DFT results

formula; space group; system; experiment; method; remark; result
AgTeS2; Pmn21; +2% biaxial strain in (010), no Poisson relaxation; -; HISS+SOC; -; theoretical bandgap 0.00 eV
Sr2BiV3O11; P-1; lanthanum incorporated on the strontium sublattice (La_Sr), Wyckoff position 2i (0.15, 0.25, 0.48); -; r2SCAN with HSE06 band edges; further charges may be stable; "no. of unpaired e⁻ (charge +1) 0.00; no. of unpaired e⁻ (charge 0) 1"
BaGe7As6P6; P-1; -; -; revPBE0; -; theoretical bandgap 2.06 eV
NiPdPt6; P4/mmm; -; -; r²SCAN; -; spin polarisation at the Fermi level -26 %
Ra2HoAsO6; Fm-3m; -; -; HSE06; 4f levels left out; theoretical smallest direct gap 4.82 eV
K2Ba2US6; C2/m; -; -; r2SCAN+rVV10; -; "energy above the convex hull 104 meV per atom; cohesive energy (E_coh) 4.61 eV/atom; ρ 3.69 g/cm^3; formation energy with SOC -1.826 eV/atom"
dicesium disulfide; Immm; electron transport; -; HSE06 with spin–orbit coupling; -; "(PF/τ)_max (300 K) 6.5 ×10¹⁰ W/(m K² s); (PF/τ)_max (600 K) 17 ×10¹⁰ W/(m K² s); (PF/τ)_max (900 K) 28 ×10¹⁰ W/(m K² s)"
Na6BeO4; P63mc; -; -; r²SCAN; -; "electron effective mass in the ab plane 0.48 m_e; electron effective mass along [001] 0.57 m_e"
FePtAu2; P4mm; -; -; r²SCAN; -; "real part of the dielectric function at 633 nm -9.4; imaginary permittivity ε″ at 633 nm 22"
BaCaMnTe3; Cmcm; -; -; r2SCAN+rVV10; -; "energy above the convex hull 10 meV per atom; cohesive energy (E_coh) 4.10 eV/atom; ρ 5.11 g/cm^3; formation energy with SOC -1.527 eV/atom"
Ag3Sc3TiS8; R-3m; -; -; HSE06 with spin–orbit coupling; -; electrical conductivity per relaxation time σ/τ of the undoped material at 900 K 0.00091 ×10¹⁸ per Ω m s
LaCoGe3; I4mm; -; volume = 18.67 Å³/atom (diffraction); MS-B86bl; -; V/N 18.3 Å3/atom
KLa3Te4; P63/mmc; -; -; r2SCAN+rVV10; -; V/N 36.0 Å3/atom
Mg2Ga2SeS4; P-3m1; nitrogen incorporated on the selenium sublattice (N_Se), defect formation energy minimized over growth conditions; -; r2SCAN+rVV10 with HSE06 band edges; further charges may be stable; "charge-state 0 formation energy (E_F at the VB maximum) 3.27 eV; charge-state -1 formation energy (E_F at the VB maximum) 3.41 eV"
M'-type yttrium tantalate; -; -; -; r²SCAN; -; stiffness coefficient c46 -5.2 GPa
(010)-oriented potassium tetrathiophosphate surface; Pnma; -; -; r²SCAN; -; surface ionization energy 4.08 eV
SnAt2; -; two-dimensional crystal, parallel-stacked bilayer, At on top of At; -; r2SCAN+rVV10; -; binding energy per unit area between the two layers 0.131 J/m2
(114)-oriented Pd4GaGe surface; Pnma; -; -; r²SCAN; -; vacuum work function 4.77 eV
ordered Ga2.5Al0.5N2As; P3m1; -; -; SCAN; -; mean density of states in a window of roughly ±0.4 eV centred on E_F 0.092 states/eV per atom
Th3P4-type Th3As4; -; at T = 300 K; -; r2SCAN+rVV10; -; "median phonon mean free path for heat conduction 30 nm; thermal-conductivity-weighted median phonon group velocity 2.1 km/s; τ_median of heat-conducting phonons 16 ps"
alpha-MnMoO4; C2/m; -; formation enthalpy = -1190 kJ/mol (298 K, thermochemical tables); r²SCAN; not the ground state; E_f -2.14 eV/atom
Cs2NaLuAs2; Ibam; -; -; r2SCAN+rVV10; -; "energy above the convex hull 0.0 meV per atom; cohesive energy (E_coh) 3.19 eV/atom; ρ 4.99 g/cm^3"
amorphous Ge22S63Te15; -; -; -; r²SCAN; a learned potential made the glass; static dielectric constant 7.706
YScAl2O6; I41/a; -; -; HSE06; -; theoretical bandgap 6.02 eV